First-principles data

Within hybrid DFT (HSE06), Ba2ThS6 (P42/nmc) is found to have an ε_∞ of 5.18, an index of refraction of 2.28, a birefringence of 0.115, a below-gap reflectance of 0.152 and an electronic dipole polarizability of 33.6 Å³ per formula unit. the 2D heterostructure WSeS/phosphorene was studied in r2SCAN+rVV10, where its interlayer adhesion energy equals 18.59 meV/Å², its interlayer spacing equals 3.397 Å and its interfacial dipole shift equals -0.027 eV. Within DFT (r2SCAN), GeO₅Y₂ (C2/c) is found to have a highest polar LO phonon frequency of 860 cm⁻¹. Al₁₂La₂Pd₇ (P-6) was studied in DFT (r2SCAN), where its mean Bader charge on lanthanum atoms equals 1.49 e, its mean Bader charge on palladium atoms equals -2.80 e and its mean Bader charge on aluminum atoms equals 1.38 e. Ca2ScIrO6 (P21/c) was studied in DFT (r2SCAN), where its nearest-neighbour Ir–O distance equals 1.96 Å, its nearest-neighbour Sc–O distance equals 2.07 Å and its nearest-neighbour Ca–O distance equals 2.34 Å. Within DFT (r2SCAN), InPtY (P-62m) is found to have a plasma frequency of 3.87 eV, a Fermi velocity v_F (rms) of 3.78 ×10⁵ m/s, a bulk resistivity × electron mean free path of 15.4 ×10⁻¹⁶ Ω m², a smallest intraband plasma frequency of 3.15 eV, a plasma frequency along the direction where it is highest of 5.01 eV and a product of resistivity and electron mean free path along the most favourable axis of 9.37 ×10⁻¹⁶ Ω m². Within DFT (r2SCAN), Mg2Zn2In (P4/mbm) is found to have an unscreened Drude plasma energy of 7.25 eV, a lowest of the three principal unscreened plasma energies of 6.44 eV, a lowest volume plasmon energy E_p of 2.22 eV, a width of the transparent window on the high-energy side of the plasmon of 0.00 eV, a negative of the ratio of the real to the imaginary part of the permittivity at 633 nm of 1.8 and an opaque-surface solar absorptance α_sol of 19 %. the interface between Hf(0001) and SrHfO₃(001) was studied in r2SCAN+rVV10 (remark: this method failed a lab check: a work of adhesion's change between two substrates), where its work of separation equals 2.16 J/m2, its work of adhesion W_ad (at most 2γ_metal) equals 2.16 J/m2 and its wetting angle θ equals 90.0 deg. Within DFT (r2SCAN), AlN₂Ti (P4/mmm) (at 600 K) is found to have a median MFP of heat-carrying phonons of 17 nm, a median group speed of heat-conducting phonon modes of 5.8 km s⁻¹ and a median relaxation time τ of the heat carriers of 2.7 ps. Within hybrid DFT (HSE06), Si₄TiZr₅ (P4/m) is found to have a calculated band gap of 0.0 eV. Within DFT (r2SCAN), RhCuGe2 (Pmc21) is found to have an unscreened Drude plasma energy of 4.42 eV, a lowest of the three principal unscreened plasma energies of 2.67 eV, a lowest volume plasmon energy E_p of 18.36 eV, a negative of the ratio of the real to the imaginary part of the permittivity at 633 nm of 0.00, an opaque-surface solar absorptance α_sol of 40 % and a daylight transmittance of a 10 nm film of 20 %. wurtzite GaAs (P63mc) was studied in DFT (r2SCAN), where its m_e* equals 0.07 m_0. Experimentally, GaAs (F-43m) has an electron mass of 0.067 m_e (bulk). S vacancy in Ag2ZnSiS4 (Pc) (site 2a at 0.82 0.34 0.72, in the growth that favours it most) was studied in r2SCAN with HSE06 band edges (remark: further charges may be stable), where its energy of defect formation with the Fermi level at the gap centre equals 1.94 eV. Ta vacancy in LiTaO3 (Pnma) was studied in r2SCAN with HSE06 band edges, where its trap level E_t − E_v (-1/0) equals 1.58 eV, its trap depth E_c − E_t (-1/0) equals 2.66 eV, its trap level E_t − E_v (-5/-1) equals 1.85 eV and its trap depth E_c − E_t (-5/-1) equals 2.39 eV. beta-CdO₆P₂ was studied in DFT (r2SCAN), where its formation energy from the elements equals -2.2 eV atom⁻¹. Bi₂SrTe₄ (R-3m) was studied in HSE06+D3, where its calculated E_g (direct) equals 0.96 eV, its calculated E_g^SOC equals 0.10 eV, its volumetric mass density equals 7.24 g/cm3 and its formation energy with respect to competing phases equals 43 meV per atom. Within WC, Br₃Zn (C2) (on the lattice of CdBr3) is found to have a lowest optical phonon frequency at Γ (imaginary shown as negative) of 25.12 cm⁻¹. an orthorhombic Cu₂ZnSiS₄(010)/rhombohedral NaInSe₂(01-12) heterostructure was studied in r2SCAN+rVV10 with HSE06 band edges, where its valence band lineup (Cu₂ZnSiS₄ measured from NaInSe₂) equals 1.14 eV and its conduction band lineup (Cu₂ZnSiS₄ measured from NaInSe₂) equals 2.06 eV. Al2TeS (P4/mmm) was studied in DFT (r2SCAN), where its formation energy from the elements equals -0.3 eV atom⁻¹. Within r2SCAN + spin-orbit coupling, p-type conduction in AuCuGa₂S₄ (I-4) (remark: The undoped crystal's own electrons and holes change the coefficient by 10 μV/K or more up to 10¹⁹ per cm³ at 900 K, and the second set's often at heavier doping and lower temperature too. Those values hang on the gap, and on giving electrons and holes the same relaxation time. r2SCAN usually makes a gap too narrow. HSE06 gives these bands a gap of 1.59 eV) is found to have a maximum power factor divided by relaxation time at 300 K with a Seebeck coefficient magnitude of at least 100 μV/K of 11 ×10¹⁰ W/(m K² s). Cu₂Se₄SiZn (I-4) was studied in HSE06+D3, where its calculated band gap equals 2.2 eV. As measured, Cu2Se4SiZn (wurtz-stannite, Pmn21) has a band gap of 2.2 eV (300 K, indirect). Within DFT (r2SCAN), InTi₂ (I4/mmm) is found to have a R(450 nm) of 50 %, a R(550 nm) of 50 %, a R(633 nm) of 51 % and a R(650 nm) of 51 %. C₄H₁₄Br₂N₂O (C2/c) was studied in r2SCAN+rVV10, where its m_e* equals 0.75 m_0. Within r2SCAN + spin-orbit coupling, GeNiZr (Pnma) (remark: The undoped crystal's own electrons and holes change the coefficient by 10 μV/K or more up to 10²¹ per cm³ at 300 K, up to 10²¹ at 600 K and up to 10²¹ at 900 K, and the second set's often at heavier doping and lower temperature too. Those values, of which some even have their sign reversed, hang on the overlap, and on giving electrons and holes the same relaxation time. HSE06 gives these bands no gap) is found to have a c-axis electrical conductivity per relaxation time σ/τ of the undoped material at 300 K of 29 ×10¹⁸ per Ω m s, a c-axis electrical conductivity per relaxation time σ/τ of the undoped material at 600 K of 35 ×10¹⁸ per Ω m s and a c-axis electrical conductivity per relaxation time σ/τ of the undoped material at 900 K of 45 ×10¹⁸ per Ω m s. Within r2SCAN+D4, S₃Sb₂ (R-3m) is found to have a cell volume per atom of 25 Å3/atom. When S3Sb2 (Pnma) is measured, the volume is 24.16 Å³/atom (diffraction). Within r2SCAN+rVV10, Pt4ZrSTe9 (Cm) is found to have an average distance from the Pt site to its first coordination shell of 2.672 Å. Within DFT (r2SCAN), Au₃GaIn₂ (C2/c) is found to have a plasma frequency of 7.06 eV, a Fermi velocity v_F (rms) of 10.3 ×10⁵ m/s, a bulk resistivity × electron mean free path of 10.9 ×10⁻¹⁶ Ω m², a smallest intraband plasma frequency of 6.89 eV, a plasma frequency along the direction where it is highest of 7.36 eV and a product of resistivity and electron mean free path along the most favourable axis of 10.3 ×10⁻¹⁶ Ω m². Within r2SCAN+rVV10 and r2SCAN, Cu₂MgSSiTe₃ (Cm) is found to have a maximum e_33 over all directions of 0.17 C m⁻², a maximum longitudinal piezoelectric strain coefficient of 2.9 pC/N, a maximum piezoelectric strain constant in shear of 5.9 pC/N, a magnitude of the hydrostatic piezoelectric coefficient d_h of 1.1 pC/N, a longitudinal g_max of 31.0 mV m/N and a max. thickness-mode k² of 0.3 %. Ag₃HfS₈Sc₃ (C2/m) was studied in DFT (r2SCAN) (remark: has imaginary modes; without LO-TO splitting), where its maximum zone-center phonon frequency (no LO-TO splitting) equals 328 cm⁻¹. Al₅Co₆Ga (Cmmm) was studied in r2SCAN+rVV10, where its electronic density of states near the Fermi level (within about 0.4 eV) equals 0.473 states/eV per atom. A chemically disordered alloy of BaMoₓNb₁₋ₓO₃ (x = 0.25) (Pm-3m) was studied in r2SCAN+U, where its enthalpy of mixing equals -49.9 meV per atom, its alloy interaction parameter equals -1.332 eV per shared site, its volumetric mass density equals 6.68 g/cm3 and its (V − V_Vegard)/V_Vegard equals 1.1 %. CuAl2-type AgIn₂ (-1.5% biaxial strain in the (110) plane) was studied in HISS, where its cell volume per atom equals 22 Å3/atom. Measurements on unstrained AgIn2 (I4/mcm) find a volume of 22.17 Å³/atom (diffraction).